DFT results

| Compound | Symmetry | System | measured | Theory | Cell volume per atom [Å3/atom] |
|---|---|---|---|---|---|
| alpha-sodium aluminum dioxide | - | - | - | r²SCAN | 9.4 |
| 2H-SiC | P63mc | started as wurtzite | volume = 10.34 Å³/atom (diffraction) | RPBE | 10.7 |
| KGeBrF2 | P21/m, no. 11 | - | - | r²SCAN | 24.5 |
| CaSiF6 (calcium fluosilicate) | R-3, no. 148 | - | - | HSE | 15.2 |
| WTaS4 | Pm, no. 6 | - | - | rev-vdW-DF2 | 18.5 |
| Cu2MgSi2 | I4/mmm, no. 139 | - | - | r²SCAN | 14.9 |
| NiNaRbP2 | Cmcm, no. 63 | - | - | r²SCAN | 22.2 |
| cubic scandium(III) nitride | - | (001) plane strained biaxially by -3.6% | unstrained ScN (Fm-3m): volume = 10.94 Å³/atom (diffraction) | CHGNet 0.3.0 (machine-learned potential) | 11.1 |
| CuMg2 | Pnma, no. 62 | - | CuMg2 (Fddd): volume = 18.22 Å³/atom (diffraction) | r2SCAN+rVV10 | 17.3 |
| Al4Zr | Imma, no. 74 | - | - | r²SCAN | 17.0 |
| ThMgSe3 | Pnma, no. 62 | - | - | r2SCAN+rVV10 | 24.3 |
| Al2HgS4 | I-4, no. 82 | - | volume = 22.07 Å³/atom (diffraction) | PET-OMAD-S (machine-learned potential) | 22.1 |
| CoLiAs | Pnma, no. 62 | - | - | r²SCAN | 13.5 |
| CsAlMo2O8 (caesium aluminium molybdate) | P-4, no. 81 | - | CsAlMo2O8 (P-3m1): volume = 17.87 Å³/atom (diffraction) | r²SCAN | 24.0 |
| α-GeTe | R3m | - | GeTe (Fm-3m): volume = 27.27 Å³/atom (diffraction) | GGA-PBE | 28.7 |
| BaKSb | F-43m, no. 216 | - | - | r2SCAN+rVV10 | 45.9 |
| Pt5Y | P6/mmm, no. 191 | - | - | GGA-PBEsol | 17.7 |
| RhPt3Al3Si | R3 | - | - | r²SCAN | 14.1 |
| WOsLiO6 | R3, no. 146 | - | - | r2SCAN+rVV10 | 10.9 |
| caesium silver antimony chloride double perovskite | Fm-3m, no. 225 | - | volume = 30.32 Å³/atom (213 K, diffraction) | GGA-PBE | 32.1 |
| AuPtTh | P-6m2, no. 187 | - | - | r²SCAN | 22.3 |
| PtIr | P-6m2, no. 187 | - | - | GGA-PBE | 15.1 |
| SnTiHf2O8 | Immm, no. 71 | under uniaxial strain of +0.75% in the [010] direction | - | SevenNet-l3i5 (machine-learned potential) | 12.3 |
| B1 barium monosulfide | - | - | volume = 32.58 Å³/atom (diffraction) | MACE-MPA-0+D3(BJ) (machine-learned potential) | 32.8 |
| B2PSb | R3m | - | - | MACE-MPA-0+D3(BJ) (machine-learned potential) | 14.7 |
| InIrLu | P-62m, no. 189 | - | - | r2SCAN+rVV10 | 20.1 |
| CsPd2Sb2 | I4/mmm | - | - | r2SCAN+rVV10 | 29.3 |
| CSi3O8 | P-4, no. 81 | - | - | GGA-PBEsol | 12.2 |
| chalcopyrite copper thiogallate | - | - | volume = 18.72 Å³/atom (diffraction) | GGA-PBE | 19.2 |
| Rb2GeBr6 | P63mc, no. 186 | - | - | r2SCAN+rVV10 | 31.2 |
| α-elemental tantalum | - | at p = 8 GPa | Ta (Im-3m) at ambient pressure: volume = 18.01 Å³/atom (diffraction) | EAM (force field) | 17.4 |
| FeReP | Pnma, no. 62 | - | - | r2SCAN+rVV10 | 11.5 |